First-principles data

Formula & Space group & System & Theory & Remark & Result & measured \\
\hline
CaGaIrO6 & P-31c & - & r2SCAN meta-GGA & - & states at the Fermi level 0.38 per eV per atom & - \\
In$_{5}$Ga$_{2}$As$_{3}$Sb$_{4}$ & R3m & - & PET-MAD-S 1.6 (machine-learned potential) & - & bulk modulus 48 GPa & - \\
Ca$_{4}$SmO(BO$_{3}$)$_{3}$ & Cm & - & r2SCAN meta-GGA & - & electron Frohlich coupling 3.05; electron polaron binding 191 meV; electron polaron mass 1.3 m_e; hole Frohlich coupling 6.15; mean longitudinal polar phonon 60 meV & - \\
Mg$_{7}$Zn$_{2}$Al$_{2}$ & C2/m & - & r2SCAN meta-GGA & - & nearest neighbours (Zn–Al) 2.70 Å; nearest neighbours (Mg–Zn) 2.74 Å & - \\
Be2SnSiAs4 & I-4 & - & TASK & - & electron effective mass 0.28 electron masses & - \\
CuPt$_{3}$O$_{6}$ & Cmmm & - & r2SCAN+U & - & interband ε2 (0.5 eV) 0.11; interband ε2 (0.75 eV) 0.29; interband ε2 (1 eV) 0.96; interband ε2 (1.25 eV) 1.9; interband ε2 (1.5 eV) 3.0; interband ε2 (2 eV) 8.6 & - \\
scheelite-type NH$_{4}$ReO$_{4}$ & - & - & r2SCAN+rVV10 & - & volume 11 Å³ per atom & volume 11.18 Å³/atom (140 K, diffraction) \\
Gd3InN & Pm-3m & - & r2SCAN meta-GGA & - & volume 23 Å³ per atom & volume 23.00 Å³/atom (diffraction) \\
CdIn$_{4}$P$_{4}$Se & R3m & sheared by +3.6% between the [1$\bar{1}$00] and [11$\bar{2}$0] axes & PBE0+SOC & - & computed smallest direct gap 1.726 eV; energy relative to the unstrained cell 3.750 meV/atom; shear stress 1.274 GPa & - \\
PdS2 on HfS2 & - & - & r2SCAN+rVV10 & - & binding energy 14.4 meV/Å²; spacing 3.24 Å; interface dipole -0.0764 eV & - \\
Sc$_{4}$SeS$_{5}$ & C2/m & point defect Se$_{\mathrm{S}}$, 4i site, fractional coordinates 0.34, 0, 0.67, growth regime where this defect forms most readily & r2SCAN with HSE06 band edges & further charges may be stable & formation energy with Fermi level at valence band top (charge 0) -0.05 eV & - \\
HoPtGe$_{2}$ & Immm & - & r2SCAN meta-GGA & - & mean Bader basin volume (Ho) 16.4 Å³; mean Bader basin volume (Pt) 23.0 Å³; mean Bader basin volume (Ge) 18.5 Å³ & - \\
HfSTe & P3m1 & - & HSE12s & - & computed band gap 0.3 eV & - \\
Nb$_{14}$WIr & Cmmm & - & r2SCAN meta-GGA & - & mean Bader charge (Nb) 0.19 e; mean Bader charge (W) -0.81 e; mean Bader charge (Ir) -1.89 e & - \\
Ba$_{5}$Sn$_{3}$ & I4/mcm & - & HSE06 with spin–orbit coupling & - & undoped conductivity over relaxation time (300 K) 7.8 ×10¹⁸ per Ω m s; undoped conductivity over relaxation time (600 K) 11 ×10¹⁸ per Ω m s; undoped conductivity over relaxation time (900 K) 15 ×10¹⁸ per Ω m s & - \\
NiO & P6$_{3}$/mmc & - & r2SCAN meta-GGA & - & largest atomic moment 1.55 μB; magnetisation 0.00 T; lead of parallel spins over the best other order -134 meV per magnetic atom & NiO (rock salt, Fm-3m): ordered moment 2 μB (for Ni) \\
Ag2MgInF7 & Imma & neutral F vacancy, site 8h at 0 0.1 0.27, F-rich & r2SCAN meta-GGA & - & unrelaxed formation energy 4.83 eV; change of net moment 1 μB & - \\
BaSrSn & Pnma & temp. 300 K & r2SCAN meta-GGA & - & lattice thermal conductivity (a) 0.93 W/(m K); lattice thermal conductivity (b) 1.1 W/(m K); lattice thermal conductivity (c) 1.1 W/(m K) & - \\
Co7Cu & Fm-3m & - & MACE-MPA-0 (machine-learned potential) & - & volume 11 Å³ per atom & - \\
Ni$_{4}$GeS$_{4}$Se & R3m & - & PET-OMat-S (machine-learned potential) & - & bulk modulus 101 GPa & - \\
MgBeSe$_{2}$ & I$\bar{4}$2d & - & PET-OMat-S (machine-learned potential) & without LO-TO splitting & highest zone-center phonon 491 cm⁻¹ & - \\
Nb2Ru3Sn2 & R3m & electrons & r2SCAN with spin–orbit coupling & The undoped crystal's own electrons and holes change the coefficient by 10 μV/K or more up to 10¹⁸ per cm³ at 300 K, up to 10¹⁹ at 600 K and up to 10²⁰ at 900 K, and the second set's often at heavier doping and lower temperature too. Those values hang on the gap, and on giving electrons and holes the same relaxation time. HSE06 gives these bands a gap of 0.69 eV & Seebeck coefficient at 300 K (doping 1e+18 per cm³) -430 μV/K; Seebeck coefficient at 300 K (doping 1e+19 per cm³) -248 μV/K; Seebeck coefficient at 300 K (doping 1e+20 per cm³) -91 μV/K; Seebeck coefficient at 300 K (doping 1e+21 per cm³) -19 μV/K & - \\
Li$_{3}$Hg$_{2}$In$_{3}$Te$_{8}$ & P$\bar{4}$ & - & r2SCAN meta-GGA & - & volume 34 Å³ per atom & - \\
Ruddlesden–Popper Cs$_{2}$SnI$_{4}$ & - & - & r2SCAN+rVV10 & - & electron density of states mass 0.80 m_e; effective density of conduction states at 300 K 1.8e+19 per cm³; distance to the next conduction band 0.00 eV; hole mass 0.12 m_e; hole density of states mass 0.48 m_e; effective density of valence states at 300 K 8.4e+18 per cm³ & - \\